Computed values

formula & symmetry & system & expt. & method & remark & result \\
\hline
AgMg$_{5}$ & R32, #155 & - & - & r2SCAN meta-GGA & - & Drude plasma energy ħΩ_p 6.09 eV; rms electron group velocity at E$_{F}$ 10.6 ×10⁵ m/s; figure of merit ρ$_{0λ}$ 15.2 ×10⁻¹⁶ Ω m²; minimum plasma frequency 5.78 eV; highest plasma frequency ω$_{p}$ in any direction 6.66 eV; product of bulk resistivity and mean free path (ρ$_{0λ}$) along the optimal axis 13.2 ×10⁻¹⁶ Ω m² \\
TiCs$_{3}$Cl$_{7}$ & P4/mbm, #127 & - & - & r²SCAN+rVV10 & - & CBM effective mass 11.00 m₀ \\
CrY$_{2}$SbO$_{7}$ & Imma, #74 & - & - & r²SCAN+U and HSE06 & - & static relative permittivity 16.5 \\
Ba$_{2}$Ge$_{5}$Si$_{3}$O$_{18}$ & P-6, #174 & free carriers (electrons) & - & HSE06+SOC & - & S (600 K, doping 1e+18 cm⁻³) -489 μV/K; S (600 K, doping 1e+19 cm⁻³) -294 μV/K; S (600 K, doping 1e+20 cm⁻³) -121 μV/K \\
LaBa$_{2}$SbO$_{6}$ & R-3, #148 & recoil-free γ-ray resonance absorption by antimony-121 & - & r2SCAN meta-GGA & - & Sb Mössbauer isomer shift with respect to InSb 8.02 mm/s; Sb quadrupole coupling constant -0.09 mm/s; EFG tensor eigenvalue V$_{zz}$ for Sb 0.20 ×10²¹ V/m²; η$_{Q}$(Sb) 0.00 \\
Xe (xenon) & Im-3m, #229 & - & Xe (fcc, Fm-3m): band gap 9.3 eV & GW (G₀W₀@HSE06) & - & theoretical min. direct gap 9.889 eV; median optical excitation energy 13.74 eV \\
wurtzite zinc monoselenide & - & - & a = 4, c = 6.54 Å (wurtzite, 300 K), density 5.28 g/cm³ (wurtzite) & DFT (PBEsol) & - & lattice parameter a 3.980 Å; cell length c 6.540 Å; density 5.345 g/cm³; mean distance to the closest neighbouring atom 2.441 Å; shortest Zn nearest-neighbour distance 2.441 Å; d$_{max}$ from Zn to its first coordination shell 2.446 Å \\
AlIrMo$_{4}$Nb$_{2}$ & Pm, #6 & neutral Al-site vacancy (VAl), 32-atom cell & - & r2SCAN meta-GGA & - & density of electronic states g(E) within roughly 0.4 eV on either side of the Fermi level 0.963 states/eV per atom \\
Zn$_{2}$PdY$_{3}$ & P4/mmm, #123 & - & - & mBEEF & - & density of electronic states g(E) within roughly 0.2 eV on either side of the Fermi level 0.638 states/eV per atom \\
1T-zirconium(IV) telluride & - & - & - & r²SCAN+rVV10 & without LO-TO splitting & ω$_{max}$(Γ) 216 cm^-1 \\
Ba$_{3}$Sb$_{2}$O$_{8}$ & R-3m, #166 & - & - & r²SCAN+SOC & - & r2SCAN band gap with spin-orbit coupling 3.62 eV \\
ZrGd$_{3}$O & Pm-3m, #221 & - & - & r2SCAN meta-GGA & - & formation energy from the elements -1.12 eV atom⁻¹ \\
TlNaK$_{2}$As$_{2}$ & Ibam, #72 & - & - & r²SCAN+rVV10 & - & ΔE$_{hull}$ 0.0 meV/atom; cohesive energy per atom 2.41 eV atom⁻¹; density 4.29 g/cm³; formation energy per atom including spin-orbit coupling -0.507 eV atom⁻¹ \\
Cr$_{2}$V$_{3}$(107) slab & I4/mmm, #139 & - & - & r2SCAN meta-GGA & - & E$_{vac}$ − E$_{F}$ 4.19 eV \\
Mg2OSe & Pmmn & - & - & r2SCAN meta-GGA & - & shear modulus G 55 GPa; Young's modulus 138 GPa \\
Ca$_{2}$TeO$_{5}$ & C2/c, #15 & at 600 K & - & r2SCAN meta-GGA & - & cubic-to-harmonic force ratio in percent at classical thermal displacements 19; four-phonon percentage of the total scattering rate of heat-carrying phonons 12; percentage contribution of tunneling to thermal conductivity 25 \\
NaCl-type ytterbium(III) phosphide & - & - & volume 21.39 Å³/atom (diffraction) & vdW-DF-cx & - & volume per atom 21.3 Å^3/atom \\
In$_{3}$IrSc$_{4}$ & P4/mmm, #123 & - & - & r2SCAN meta-GGA & - & 3d orbital population per Sc atom (occupied states) 1.9; scandium 3d band centre (filled states only, Fermi level at zero) -2.03 eV; 5d orbital population per Ir atom (occupied states) 8.1; iridium 5d band centre (filled states only, Fermi level at zero) -3.48 eV; 5s orbital population per In atom (occupied states) 1.1; indium 5s band centre (filled states only, Fermi level at zero) -5.92 eV \\
TiHf$_{6}$Sb$_{2}$ & P-62m, #189 & - & - & r2SCAN meta-GGA & - & Drude plasma energy ħΩ_p 1.08 eV; rms electron group velocity at E$_{F}$ 2.00 ×10⁵ m/s; figure of merit ρ$_{0λ}$ 102 ×10⁻¹⁶ Ω m²; minimum plasma frequency 0.98 eV; highest plasma frequency ω$_{p}$ in any direction 1.24 eV; product of bulk resistivity and mean free path (ρ$_{0λ}$) along the optimal axis 79.0 ×10⁻¹⁶ Ω m² \\
ThCaBr$_{6}$ & Pmma, #51 & - & - & r²SCAN+D3(BJ) & - & lattice parameter a 9.089 Å; cell length b 4.204 Å; cell length c 12.24 Å \\
Cu$_{2}$Co & C2/m, #12 & on the lattice of IrCu2 & - & DFT (PBEsol) & without LO-TO splitting & ω$_{max}$(Γ) 231 cm^-1 \\
Pb$_{2}$ScLiO$_{6}$ & R3, #146 & -0.8% uniaxial strain along [11-20] & - & r2SCAN meta-GGA & - & average Poisson strain 0.260 % \\
SnIn$_{5}$Mg$_{6}$ & Cmmm, #65 & - & - & r2SCAN meta-GGA & - & EFG tensor eigenvalue V$_{zz}$ for Sn -8.12 ×10²¹ V/m²; η$_{Q}$(Sn) 0.09 \\
a-GaO (atomic ratio Ga:O = 40:60) & - & W-on-Ga substitution (WGa), mean over sites & - & HSE06 hybrid DFT & this method missed its lab check; a learned potential made the glass & vertical charge transition level above the VBM, charge +2 to +3 1.27 eV; E$_{c}$ − E$_{vert}$(+2→+3) 2.48 eV; vertical charge transition level above the VBM, charge +1 to +2 1.96 eV; E$_{c}$ − E$_{vert}$(+1→+2) 1.78 eV; vertical charge transition level above the VBM, charge 0 to +1 2.66 eV; E$_{c}$ − E$_{vert}$(0→+1) 1.08 eV \\